DFT results

As measured, RuB2 (Pmmn) has a Young's modulus of 366 GPa (polycrystal, nanoindentation), a density of 7.567 g/cm³ (X-ray) and a bulk modulus of 281 GPa (X-ray diffraction under pressure).
Task: estimate the r2SCAN result for ReB2-type RuB2 (space group P63/mmc).
Answer: shear modulus 191 GPa, Young's modulus 476 GPa, Poisson ratio 0.25, density 7.66 g/cm³, hydrostatic bulk modulus 303 GPa and universal anisotropy index 0.52

Q: What does r2SCAN give for tetragonal SrPdAuGa<sub>2</sub> (space group P4/nmm)?
A: The electrons per atom (filled shells, Ga 4p) is 2.3 and the band centre from the Fermi level (filled shells, Ga 4p) is -2.79 eV.

Q: What does r2SCAN give for a Fe<sub>3</sub>Pt/GaN(0001) Schottky junction?
A: The interface energy is 1.60 J/m².

Task: estimate the r2SCAN result for monoclinic Ni<sub>3</sub>(PO<sub>4</sub>)(P<sub>2</sub>O<sub>7</sub>) (space group P2<sub>1</sub>/c).
Answer: density 3.83 g/cm³, energy above competing phases 43 meV/atom and cohesive energy 5.15 eV/atom